Computed values

r2SCAN predicts that tetragonal Ru4Hf3Mg [P4/mmm] (remark: metallic, and in good metals electrons carry most of the heat) has a B/G ratio of 1.91, a longitudinal wave velocity of 4.99 km/s, a shear sound velocity of 2.77 km/s, a vm of 3.08 km/s, a Debye temp. of 361 K and a minimum lattice thermal conductivity of 0.91 W m⁻¹ K⁻¹. r2SCAN+rVV10 predicts that monoclinic PaNa3I2Cl6 [C2/m] has an energy above the convex hull of 55 meV/atom, a cohesive energy of the solid of 3.65 eV per atom, a ρ_calc of 3.41 g/cm³ and a DFT+SOC formation energy of -1.897 eV per atom. Experiment gives OsP2 (Pnnm) an optical gap of 1.2 eV (at 300 K, by optical reflectance, on a polycrystal). r2SCAN with independent particles and HSE06's gap, where absorption reaches 1 per μm predicts that marcasite-type osmium diphosphide (single point on the r2SCAN geometry) (remark: by direct transitions alone, 0.40 eV above the indirect gap) has a theoretical Eg,opt of 1.81 eV. r2SCAN+rVV10 predicts that monoclinic In2NaK3Br6 [C2/m] has an average QTAIM charge of K of 0.84 e, an average QTAIM charge of Na of 0.89 e, an average QTAIM charge of In of 0.71 e and an average QTAIM charge of Br of -0.80 e.